r2SCAN+rVV10 predicts that Cs2NaCl3 (space group Cmcm) has a computed E_gap of 5.48 eV.
DFT-r2SCAN predicts that Sc2ZnAl3 (space group Pmm2) has a Vzz(Zn) of 4.85 ×10²¹ V/m², a quadrupole asymmetry parameter for zinc of 0.14, a Zn NQCC (absolute value) of 14.3 MHz and a highest nuclear quadrupole resonance frequency of zinc of 4.28 MHz.
r2SCAN+SOC gives electrons in Yb4Mg4Fe3H22 (space group P-43m) (remark: The undoped crystal's own electrons and holes change the coefficient by 10 μV/K or more up to 10²¹ per cm³ at 300 K, up to 10²¹ at 600 K and up to 10²¹ at 900 K, and the second set's often at heavier doping and lower temperature too. Those values hang on the gap, and on giving electrons and holes the same relaxation time. r2SCAN can close a real gap. HSE06 gives these bands a gap of 1.35 eV) a S (600 K, doping 1e+18 cm⁻³) of -104 uV/K, a S (600 K, doping 1e+19 cm⁻³) of -104 uV/K, a S (600 K, doping 1e+20 cm⁻³) of -104 uV/K and a S (600 K, doping 1e+21 cm⁻³) of -95 uV/K.
r2SCAN and r2SCAN+rVV10 gives Ba3YSb3 (space group C2/c) an εs of 19.9.
r2SCAN+rVV10 gives Cs2LuP2S7 (space group C2) a mh* (∥ b) of 0.90 m₀, a hole mass 25° off [101] of 1.4 m₀ and a hole mass 17° off [10−1] of 4.7 m₀.
BEEF-vdW predicts that demicheleite-(I) (BiSI) (space group Pnma) has a heat of formation of -0.43 eV/atom. In experiments on it, the formation enthalpy is -120 kJ/mol (at 298 K, by electromotive force measurements).
r2SCAN+rVV10 gives Sc3Si4Bi3 (space group Pmmn) a density of 6.80 g/cm3, a signed distance to the hull of all other phases (positive above) of 140 meV per atom, a cohesion energy of 4.35 eV/atom and a D(EF) of 0.52 per eV per atom.
DFT-r2SCAN gives Li14ZnSn (space group P4/mmm) a cell volume per atom of 18.8 Å3/atom.